Crystal, Space group, System, Functional, Remark, Result, expt.
tetragonal LaMnNP, P4/nmm, "hafnium replacing lanthanum, 1 in every 8 substituted", GGA-PBEsol, -, DOS within ~0.4 eV of E_F 0.476 states/eV per atom; spin polarization P close to the Fermi level -14.77 %; net spin magnetic moment per cell 10.32 μ_B; maximum atom-resolved spin moment 1.399 μ_B, -
orthorhombic Ca5Al2Bi6, Pbam, -, r2SCAN+rVV10, -, formation energy from the elements -0.8 eV per atom, -
tetragonal GaAl3P2Sb2, P-4m2, -, MS-B86bl, -, calculated direct band gap 1.064 eV, -
D03 Fe3Co, Fm-3m, manganese dissolved at low concentration, r²SCAN, it replaces Co; with a chemical potential of -0.46 eV for the replaced atom, heat of solution with respect to the pure elemental solute 0.44 eV, -
CaAt2, P-3m1, "+3% biaxial strain in the (0001) plane, other dimensions held", r2SCAN+D3(BJ), -, CBM effective mass 0.23 m0, -
Ca2LaTaO6, R-3, -, B3LYP, -, B_0 129 GPa, -
tetragonal CrGeON, P4/mmm, -, r²SCAN, -, Cr 3d partial density of states at the Fermi level per eV per Cr atom 0.46; Ge 4s partial density of states at the Fermi level per eV per Ge atom 0.22; Ge 4p partial density of states at the Fermi level per eV per Ge atom 0.12; O 2p partial density of states at the Fermi level per eV per O atom 0.12; N 2p partial density of states at the Fermi level per eV per N atom 0.24, -
Mg2Sn2GeO8, C2, -, AM05, -, cell volume per atom 12 Å3/atom, -
tetragonal TiMn2B2, I4/mmm, -, r²SCAN, -, N(E_F) 0.60 per eV per atom, -
Er, P63/mmc, "(0001) surface, ending in Er over Er", r²SCAN, -, displacement of surface erbium atoms away from the middle of the slab -0.06 Å, -
monoclinic CsLiCrO4 (cesium lithium chromate), P2_1/c, -, r²SCAN, -, "Cs rms displacement from equilibrium along a, ⟨u_a²⟩^(1/2), at 298 K 0.173 Å; rms displacement of Cs along the b axis at 298 K 0.151 Å; rms vibrational amplitude of cesium in the c direction at 298 K 0.155 Å; Li rms displacement from equilibrium along a, ⟨u_a²⟩^(1/2), at 298 K 0.140 Å; rms displacement of Li along the b axis at 298 K 0.145 Å; rms vibrational amplitude of lithium in the c direction at 298 K 0.139 Å", -
monoclinic C12H16CaK2N12O16, C2/m, "nitrogen antisite on the oxygen site, Wyckoff 8j, x = 0.2, y = 0.15, z = 0.68", r2SCAN+rVV10 with HSE06 band edges, -, emission FWHM at 300 K for electron capture in charge state 0 1.18 eV, -
cubic In3GaO6, Ia-3, conduction-band electrons, r2SCAN+SOC, -, maximum PF/τ at 300 K 1.9 ×10¹⁰ W/(m K² s); maximum PF/τ at 600 K 5.2 ×10¹⁰ W/(m K² s); maximum PF/τ at 900 K 9.4 ×10¹⁰ W/(m K² s), -
rhombohedral Ba3Fe(BO3)3, R-3, -, r2SCAN+U, -, effective density of states for holes at T = 300 K 5.8e+20 cm^-3; ΔE to next VB (same spin) 0.00 eV; separation of the valence-band edges of the two spin channels 0.10 eV, -
orthorhombic AgNiPd2O6, Cmmm, -, r²SCAN, -, net magnetization 0.0 μ_B/atom, -
monoclinic Hf2S3Se, P2_1/m, "2D form, 3 monolayers", rVV10, -, cleaving energy 0.4 J/m^2, -
cubic LiCu3TiSe4, P-43m, -, GGA-PBEsol, -, lowest optical phonon frequency at Γ (imaginary shown as negative) 67.33 cm^-1; direction-averaged optical dielectric constant 7.900; directionally averaged long-wavelength refractive index 2.811; refractive index difference n_e − n_o 0.000, -
OsTi on amorphous Al2O3, -, -, r2SCAN with HSE06 band edges, a learned potential made the glass; doubtful, Φ_Bp 4.49 eV, -
monoclinic RbBeSbTe3, P2_1/m, -, r2SCAN+rVV10, -, hull distance 35 meV per atom; cohesive energy 3.03 eV per atom; volumetric mass density 4.83 g/cm^3; energy of formation including the spin-orbit interaction -0.513 eV per atom, -
monoclinic VOF3 (vanadium(V) oxyfluoride), Cm, -, r2SCAN+rVV10, -, stiffness matrix element C44 26.7 GPa; stiffness matrix element C55 24.1 GPa; stiffness matrix element C66 25.0 GPa; stiffness matrix element C15 6.7 GPa; stiffness matrix element C25 0.7 GPa; stiffness matrix element C35 10.3 GPa, -
Ba12Au6Sn, Im-3, -, r²SCAN, -, electric field gradient (EFG) V_zz at barium nuclei 5.10 ×10²¹ V/m²; Ba NQCC (absolute value) 29.1 MHz; max. NQR freq. (Ba) 16.1 MHz, -
tetragonal Li2Be2PBi, P4mm, -, GGA-PBEsol, -, cell volume per atom 16 Å3/atom, -
monoclinic Li3Ce2YSe6, C2/m, -, r²SCAN, -, Ce 5d electron count per atom (filled states) 1.8; Ce 4f electron count per atom (filled states) 1.2; occupied Ce 4f band center relative to the valence band maximum -0.23 eV; Y 4d electron count per atom (filled states) 1.7; Se 4p electron count per atom (filled states) 4.8; occupied Se 4p band center relative to the valence band maximum -2.86 eV, -
cubic Mg6PdO8, Fm-3m, p-type transport, r2SCAN+SOC, "The holes are so heavy that they may hop rather than move in bands, which the calculation assumes", "S (300 K, doping 1e+18 cm⁻³) 783 μV/K; S (300 K, doping 1e+19 cm⁻³) 585 μV/K; S (300 K, doping 1e+20 cm⁻³) 386 μV/K; S (300 K, doping 1e+21 cm⁻³) 188 μV/K", -
tetragonal Fe2As (diiron arsenide), P4/nmm, -, rVV10, -, B_0 134 GPa, bulk modulus = 168.6 GPa (high-pressure synchrotron X-ray diffraction)
tetragonal Pb2CaBiBr2Cl, P4/mmm, -, PET-OMAD-S (machine-learned potential), without LO-TO splitting, highest phonon wavenumber at q = 0 (without LO–TO splitting) 197 cm^-1, -
CaMnGeO4, Pnma, -, HSE06, -, formation energy from the elements -2.3 eV per atom, -
1T-TiS2, P-3m1, -, HSE06+D3(BJ), doubtful: it includes the strain energy of another functional's geometry, ΔE (vs. C2/m phase) -252.8 meV per atom, -
tetragonal Ta5W4Co, P4/mmm, -, r²SCAN, -, volumetric mass density 17.32 g/cm^3; average nearest-neighbor distance ⟨d_NN⟩ 2.757 Å; unit-cell parameter a 3.204 Å; length of lattice vector c 15.87 Å; average Co-site bond length (8 nearest neighbors) 2.706 Å, -
RbEr2Cu3S5, Cmcm, -, r²SCAN, -, formation energy from the elements -1.5 eV per atom, -
orthorhombic Li5BSe4, Pmmn, -, r2SCAN+SOC, -, SOC-corrected r2SCAN band gap 3.03 eV, -
orthorhombic NiPd3Cu4, Immm, -, r²SCAN, -, mean atoms-in-molecules (AIM) basin volume for Ni 11.1 Å3; mean atoms-in-molecules (AIM) basin volume for Pd 15.3 Å3; mean atoms-in-molecules (AIM) basin volume for Cu 11.3 Å3, -